In the gas phase, neodymium has an electron affinity of 0.097 eV as a free atom. Cobalt's electron affinity is 0.66 eV.